Simulation summary

DFT-r2SCAN run on YScIr2 in Fm-3m finished: mass density = 11.77 g/cc, decomposition energy (negative if stable) = 61 meV per atom, E_coh per atom = 6.53 eV atom⁻¹, N(EF) = 0.32 per eV per atom
r2SCAN+D4 run on C₂H₅O₂N in P3₂, #145 finished: formation energy per atom = -0.63 eV atom⁻¹; vs measured: formation enthalpy = -528.6 kJ/mol (298.15 K, Active Thermochemical Tables evaluation)
r2SCAN+rVV10 run on Rh₂Ru₂Te₃I₂ in R3m, #160 finished: magnetization M = 0.00 μ_B/atom
DFT-r2SCAN run on Li₄Co₅O₁₀ in R3̄m, #166 finished: mass density = 5.11 g/cc, decomposition energy (negative if stable) = 30 meV per atom, E_coh per atom = 4.71 eV atom⁻¹, N(EF) = 0.14 per eV per atom
a learned potential, quasi-harmonic to first order, on a structure that the potential relaxed and DFT didn't run on Ba₄Au₃ in I4̄3d, #220 finished: average linear thermal expansion coefficient at room temperature (machine-learning potential) = 19.5 10⁻⁶/K, thermodynamic Grüneisen parameter at room temperature computed with a machine-learned interatomic potential = 1.34, constant-volume temperature derivative of pressure at room temperature from a machine-learned force field = 1.55 MPa/K, axial thermal expansivity along a at room temperature using a machine-learned force field = 19.5 10⁻⁶/K, αb (300 K, MLIP) = 19.5 10⁻⁶/K, thermal expansion coefficient along the c axis at room temperature from a machine-learned potential = 19.5 10⁻⁶/K
SCAN run on CsKH2F4 in I422 finished: mean atomic volume = 15.9 Å3/atom
r2SCAN+rVV10 run on BaSrCaO3 in P3m1 finished: mean atomic volume = 17.1 Å3/atom
GW (G0W0 from PBEsol) run on TiGeO₄ in Cmmm, #65, (100) in-plane biaxial strain of +2%, no out-of-plane cell relaxation finished: calculated lowest direct band-gap energy E_dir = 2.596 eV
r2SCAN linear response run on Sm2CoCrO6 in P21/c, transition: Curie finished: mean-field Curie temperature from linear-response theory = 209 K, linear-response Curie–Weiss temperature ΘCW = 209 K, width of the magnon spectrum calculated by linear response = 49 meV, linear-response spin-wave stiffness constant = 225 meV Å²
revPBE run on Hf₂Pd in I4/mmm, #139, +1% isotropic strain within the (001) plane finished: average DOS within approximately ±0.2 eV of the Fermi level = 0.652 states/eV per atom, average Fermi velocity = 4.495 10⁵ m/s, strain energy = 1.521 meV per atom, mean in-plane stress σ∥ (positive = tensile) = 1.527 GPa
DFT-r2SCAN run on RaBaCu₄As₄ in P4/mmm, #123 finished: mass density = 7.17 g/cc, decomposition energy (negative if stable) = 1 meV per atom, E_coh per atom = 3.64 eV atom⁻¹, N(EF) = 0.44 per eV per atom
DFT-r2SCAN run on cubic GaP finished: mean atomic volume = 20.6 Å3/atom; vs measured: volume = 20.24 Å³/atom (diffraction)
a learned potential, quasi-harmonic to first order, on a structure that the potential relaxed and DFT didn't run on Cs₃NaPb₈O₁₈ in R3̄m, #166 finished: average linear thermal expansion coefficient at room temperature (machine-learning potential) = 14.6 10⁻⁶/K, thermodynamic Grüneisen parameter at room temperature computed with a machine-learned interatomic potential = 0.92, constant-volume temperature derivative of pressure at room temperature from a machine-learned force field = 1.55 MPa/K, axial thermal expansivity along a at room temperature using a machine-learned force field = 8.2 10⁻⁶/K, αb (300 K, MLIP) = 8.2 10⁻⁶/K, thermal expansion coefficient along the c axis at room temperature from a machine-learned potential = 27.5 10⁻⁶/K
r2SCAN+rVV10 run on CsBi₂CuS₄ in Cmc2₁, #36 finished: m*_DOS,e = 0.80 m0, effective electron mass mn* in the direction of lowest mass = 0.17 m0, heaviest principal electron mass = 4.35 m0, interband spacing to the next-higher band at the electron band edge = 0.03 eV, m*_DOS,h = 2.90 m0, mh* along the lightest direction = 0.97 m0
r2SCAN+rVV10 run on cubic CsGeI3 in Pm-3m finished: mass density = 4.79 g/cc, decomposition energy (negative if stable) = 10 meV per atom, E_coh per atom = 2.76 eV atom⁻¹
r2SCAN+rVV10 run on Cs₂K₈U₅O₂₀ in I4/mmm, #139 finished: lowest optical phonon frequency = 15 cm^-1, top of the phonon spectrum at Γ with the LO–TO correction applied = 787 cm^-1, in-phase vibration frequency of K and its periodic replicas = 130 cm^-1